Computed values

Compound; Symmetry; Case; Method; Remark; Result; measured
spinel Ga2ZnO4; -; -1.5% uniaxial strain along [111], other dimensions held; r²SCAN; -; "lowest optical phonon at the zone centre (negative if imaginary) 132.4 cm⁻¹; mean electronic relative permittivity 3.818; long-wavelength refractive index (mean over directions) 1.954; birefringence (extraordinary less ordinary index) -0.011"; "unstrained Ga2ZnO4 (Fd-3m): electronic permittivity 3.78 (single crystal, infrared ellipsometry); unstrained Ga2ZnO4 (spinel, Fd-3m): refractive index 1.936 (single crystal, at 800 nm, ellipsometry)"
TiMnF6; Fm-3m; -1.5% biaxial strain in the (111) plane; HSE06; -; largest spin moment on one atom 4.226 μB; -
Si7Sb18Te70Se5 glass (at.%); -; -; r²SCAN+rVV10; "a learned potential made the glass; this method failed its lab check; its conductivities tend to be low"; "Allen-Feldman thermal conductivity (100 K) 0.130 W/(m K); Allen-Feldman thermal conductivity (150 K) 0.134 W/(m K); Allen-Feldman thermal conductivity (200 K) 0.136 W/(m K); Allen-Feldman thermal conductivity (250 K) 0.137 W/(m K); Allen-Feldman thermal conductivity (400 K) 0.138 W/(m K); Allen-Feldman thermal conductivity (500 K) 0.138 W/(m K)"; -
ScSbSe3; P2_1/m; -; GGA-PBEsol; without LO-TO splitting; highest zone-center phonon frequency 273 cm-1; -
CsMnSb; P4/nmm; -; PBEsol+DMFT; -; "largest lasting moment of a d shell in the paramagnet 4.668 μB; largest instantaneous moment of a d shell 4.706 μB"; -
AgLuFr2Br6; Fm-3m; -; HSE06; -; "calculated least direct gap 4.77 eV; calculated band gap with spin-orbit coupling 4.19 eV; calculated least direct gap with spin-orbit coupling 4.64 eV"; -
Ni4Sr2GeAs3; P-4m2; -; r²SCAN; -; "permittivity at 633 nm (ε1) -4.7; permittivity at 633 nm (ε2) 9.8"; -
C16H12O2; P21; -; r²SCAN+rVV10 shifted to the HSE06 gap; -; "refractive index at long wavelengths 1.81; electronic permittivity 3.26; refractive index at 589 nm 1.86; birefringence at long wavelengths 0.188; birefringence at 589 nm 0.219; Abbe number 19"; -
MnBiLi2S4; P2/m; -; r²SCAN; -; calculated band gap with spin-orbit coupling 0.00 eV; -
Ir3U3Sb4; I-43d; -; r²SCAN; -; "field gradient Vzz (Sb) -7.20 ×10²¹ V/m²; field gradient's asymmetry (Sb) 0.13; quadrupole coupling size (Sb) 94.6 MHz; highest NQR line (Sb) 28.3 MHz"; -
C22H18N4O6S2; P2_1/c; +1.5% uniaxial strain along [100]; r²SCAN+D3(BJ)-ATM; -; "energy relative to the unstrained cell 0.214 meV/atom; uniaxial stress, positive in tension 0.407 GPa"; -
ZnSn3P4O14; P2_1/c; -; r²SCAN; -; "hole mass (along b) 1.1 m_e; hole mass (along a) 1.2 m_e"; -
CdPb2O2Br2; C2/m; -; r²SCAN+rVV10; -; "energy above hull 0.0 meV/atom; cohesive energy 3.58 eV/atom; density 7.46 g/cm³; formation energy with spin-orbit coupling -1.192 eV/atom"; -
Ga6YCa5; Immm; -; r²SCAN; -; "electrons per atom (filled shells, Y 4d) 2.2; band centre from the Fermi level (filled shells, Y 4d) -2.36 eV; electrons per atom (filled shells, Ga 4s) 1.5; band centre from the Fermi level (filled shells, Ga 4s) -5.98 eV; electrons per atom (filled shells, Ga 4p) 2.6; band centre from the Fermi level (filled shells, Ga 4p) -1.62 eV"; -
C2H7GdO8S; P-1; -; r²SCAN+rVV10; without LO-TO splitting; highest zone-center phonon frequency 3577 cm-1; -
C10H8CoN2S2; C2/c; (110)-oriented surface, top layer H, then H, C, C, H, CoN, N, CH, C, S and C2S, from the bulk band edges; HSE06; -; surface ionization energy 5.51 eV; -
ordered RuAl1.75In1.25; Cm; -; PBEsol+DMFT; -; "largest lasting moment of a d shell in the paramagnet 0.039 μB; largest instantaneous moment of a d shell 1.391 μB; mass enhancement of the quasiparticles 1.062"; -
SnMgAg2Te4; I-4; electrons; HSE06 + SOC; -; "highest power factor over relaxation time (300 K) 4.9 ×10¹⁰ W/(m K² s); highest power factor over relaxation time (600 K) 14 ×10¹⁰ W/(m K² s); highest power factor over relaxation time (900 K) 23 ×10¹⁰ W/(m K² s)"; -
PtAgSb6; C2/m; -; r²SCAN+rVV10; -; states at the Fermi level 0.43 per eV per atom; -
SnZnCu2Se3S; P1; self-trapped hole; r²SCAN; no self-trapped carrier was found; trapping energy 0.00 eV; -
bixbyite In2O3; Ia-3; point defect K_{In}, site 8a at 0 0 0; HSE06; -; "transition level above valence band (-1/-2) 1.17 eV; transition level below conduction band (-1/-2) 1.43 eV"; -
VAlO4; F-43m; -; GGA-PBEsol; doubtful; hole mass (harmonic mean over directions) 1.795 m_e; -
bayerite Al(OH)3; P21/c; -; r²SCAN+rVV10; -; "elastic constant (C44) 57.7 GPa; elastic constant (C55) 27.7 GPa; elastic constant (C66) 9.2 GPa; elastic constant (C15) 18.1 GPa; elastic constant (C25) -13.1 GPa; elastic constant (C35) -42.9 GPa"; -
Rh4Fe3Mn; P4/mmm; -; r²SCAN; -; "mean Bader basin volume (Mn) 10.3 Å³; mean Bader basin volume (Fe) 10.4 Å³; mean Bader basin volume (Rh) 16.9 Å³"; -
ordered Mn5Ge1.5Si1.5; P-62m; -; r²SCAN; -; "mean Bader charge (Mn) 0.43 e; mean Bader charge (Ge) -0.73 e; mean Bader charge (Si) -0.70 e"; -
WFeO4Cl; P4/nmm; -; r²SCAN + SOC; -; magnetic anisotropy energy -0.82 meV per magnetic atom; -
AlZn2AgTe4; I-42m; point defect V_{Te}, in the growth that favours it most; r²SCAN+rVV10 with HSE06 band edges; -; formation energy with Fermi level in mid gap 2.42 eV; -
C16H13BN2; P21; -; r²SCAN+rVV10; -; "electron mass (at 2° from [101]) 1.5 m_e; electron mass (along b) 2.3 m_e; electron mass (at 2° from [10−1]) 26 m_e"; -
BiTlNa2I4Br2; P1; -; r²SCAN; -; "hole mass (harmonic mean over directions) 0.875 m_e; highest zone-centre vibration of the computed cell 152.6 cm⁻¹; energy of mixing from Na2TlBiI6 and Na2TlBiBr6 in the R3 structure 7.169 meV/atom"; -
ZnBaGe; P-6m2; -; r²SCAN; -; "plasmonic quality −ε1/ε2 at 633 nm 0.15; sunlight absorbed by an opaque piece 55 %; daylight through a 10 nm film 45 %; width of hyperbolic range 0.00 eV; mean interband ε2 from 800 to 2500 nm 15"; -
TaScO3S; P-1; -; r²SCAN+rVV10; -; calculated band gap 2.36 eV; -
CdMg2Se3; Cc; electrons; HSE06 + SOC; -; "Seebeck coefficient at 600 K (doping 1e+18 per cm³) -372 μV/K; Seebeck coefficient at 600 K (doping 1e+19 per cm³) -185 μV/K; Seebeck coefficient at 600 K (doping 1e+20 per cm³) -58 μV/K"; -